Sc<sub>4</sub>AsS<sub>3</sub> (I4/mmm, #139), (101)-oriented surface, top layer ScS, then ScAs; r²SCAN; work function 2.90 eV
AuSn<sub>3</sub>Sb (P2<sub>1</sub>/c, #14), (001)-oriented surface, 5.9 Å film; PBEsol+D3(BJ); work function 4.15 eV
CaPd<sub>8</sub> (I4/mmm, #139), (411)-oriented surface; r²SCAN; work function 4.30 eV
Co5Se8 (F-43m), (001) surface, 9.7 Å film; r²SCAN; work function 5.17 eV
Mg<sub>7</sub>In<sub>5</sub> (C2/m, #12), (31-3)-oriented surface; r²SCAN; work function 3.75 eV
Nb4PtZn2 (Cmmm), (112) surface; r²SCAN; work function 4.13 eV
BaIr (P63/mmc), (11-20) surface, 10.5 Å film; HSE06; work function 2.35 eV
Ta4Cu3 (P6/mmm), (10-12) surface; r²SCAN; work function 4.17 eV
Ba<sub>2</sub>Ni<sub>5</sub>Ge<sub>4</sub> (C2/m, #12), (100)-oriented surface, top layer Ba, then Ni; r²SCAN; work function 2.95 eV
fluorite-type gold dialuminide, (100)-oriented surface, top layer 2 Al, then Au; r²SCAN; work function 3.74 eV
beta-Ta (P42/mnm), (110) surface, ending in 2 Ta over 2 Ta and 4 Ta; r²SCAN; work function 4.21 eV; vs observed: Ta (bcc, Im-3m): work function = 4.8 eV ((110) face)
Co5Pt (Cmmm), (131) surface; r²SCAN; work function 5.00 eV
gallium mononitride, (110) thin film, about 8 Å thick, with In for the outermost Ga; PBEsol (remark: doubtful); work function 3.88 eV
SrBi<sub>3</sub> (Pm-3m, #221), (111)-oriented surface; PBEsol; work function 3.76 eV
Ti<sub>2</sub>CrRh (P4/mmm, #123), (001)-oriented surface, top layer Rh, then Ti; r²SCAN; work function 4.03 eV
A15 Mo3Ge (Pm-3n), (211) surface, ending in Mo over MoGe; r²SCAN; work function 4.24 eV
LiPdGa2 (Fm-3m), (111) surface; r²SCAN; work function 3.46 eV
Sc<sub>4</sub>PdAg<sub>3</sub> (P4/mmm, #123), (100)-oriented surface, top layer PdAg<sub>3</sub>, then 4 Sc; r²SCAN; work function 4.12 eV
Mo<sub>5</sub>B<sub>6</sub> (Cmmm, #65), (081)-oriented surface; r²SCAN; work function 4.79 eV
TiTa<sub>3</sub>C<sub>4</sub> (Pm-3m, #221), (110)-oriented surface, top layer half a layer of Ta<sub>2</sub>C<sub>2</sub>, then TiTaC<sub>2</sub>; r²SCAN; work function 3.69 eV
MgPd<sub>3</sub>P, (010) thin film, about 8 Å thick (on the ordered crystal's own axes), with Zn for the outermost Mg; r²SCAN; work function 4.88 eV
MoSi (P4/nmm, #129), (001)-oriented surface, top layer Si, then Mo; r²SCAN; work function 4.33 eV
Ti2W2C3 (C2/m), (001) surface, 15.4 Å film; r2SCAN+SOC; work function 4.07 eV
Fe<sub>5</sub>Co<sub>2</sub> (R-3m, #166), (10-14)-oriented surface; r2SCAN+rVV10; work function 4.20 eV